When trigonal NiCoAsO6 (space group P-31c) is calculated with r²SCAN, the magnetisation is 0.56 T and the spin polarisation at Fermi level is -100 %.

We ran r²SCAN on cubic Mn3Co20B6 (manganese cobalt boride) (space group Fm-3m) and found that its magnetisation is 1.54 T and its spin polarisation at Fermi level is -36 %. When Mn3Co20B6 (alloy, Fm-3m) is measured, the saturation moment per atom is 0.6931 μB (6 K, SQUID magnetometry).